Computed values

Cr3Ir7 (space group C2/m) was studied in r2SCAN meta-GGA, where its cell volume per atom equals 13.8 Å^3/atom.
Ge (110)/InGaP₂ (100) [zincblende (110)] was studied in r²SCAN+rVV10 with HSE06 band edges (remark: not checked against measurements), where its valence band offset Ev(film) − Ev(substrate) equals 0.95 eV and its conduction band offset Ec(film) − Ec(substrate) equals -0.16 eV.
Within r2SCAN meta-GGA, IrNiYb (space group Imma, orthorhombic) is found to have a computed E_gap with SO coupling of 0.00 eV.
As measured, Cu2V2O7 (Fdd2) has an ordered moment of 0.93 μB (for Cu, neutron diffraction). Within r2SCAN meta-GGA, ziesite (copper pyrovanadate) is found to have a maximum local moment m_max of 0.66 μ_B, a saturation magnetic polarisation Js of 0.00 T and an energy of the lowest non-ferromagnetic order relative to the ferromagnetic state of -17 meV per magnetic atom.
Ga₂Pd₃Sr₂ (space group C2/m, monoclinic) was studied in r2SCAN meta-GGA, where its cell volume per atom equals 21.9 Å^3/atom.
Within r2SCAN meta-GGA, Zr2CuZn6 (space group P-3m1) is found to have a R at λ = 450 nm of 46 %, a R at λ = 550 nm of 49 %, a R at λ = 633 nm of 56 % and a R at λ = 650 nm of 57 %.
CdO₆PaTa (space group P3̄1c, trigonal) was studied in r2SCAN meta-GGA, where its energy above the ground-state hull equals 104 meV/atom, its E_coh equals 6.54 eV/atom, its theoretical density equals 8.24 g/cm^3 and its E_form (SOC) equals -2.946 eV/atom.
Within r²SCAN+rVV10, C₂₀H₁₄ClNO₄ (space group P1̄, triclinic) is found to have a formation energy per atom of -0.19 eV/atom.